Values from experiment

formula	unit cell volume (experimental) [Å³]
Ti2TlC (MAX phase, P63/mmc, 8 atoms per cell)	120
NaBrO3 (cubic, P213, 20 atoms per cell, powder, 301 K, X-ray diffraction)	302
Na3Li3V2F12 (Ia-3d, 160 atoms per cell, diffraction)	1910
KAlSiO4 (P31c, 14 atoms per cell, diffraction)	200
KZnF3 (Pm-3m, Z = 1, diffraction)	66
Mg2Co12P7 (P-6, Z = 1, X-ray diffraction)	246
KRb2InF6 (P21/c, 20 atoms per cell, 143 K, diffraction)	372
GaI3O9 (P63, Z = 2, 290 K, diffraction)	378
Ba2Si3Ag (Fddd, Z = 16, diffraction)	2520
Si3N4 (cubic spinel (gamma), Fd-3m, Z = 8, powder, quoted from earlier experiment)	463
VO2 (rutile R, P42/mnm, 6 atoms per cell, high-temperature phase)	59
ZnCe (cubic, Pm-3m, 2 atoms per cell)	51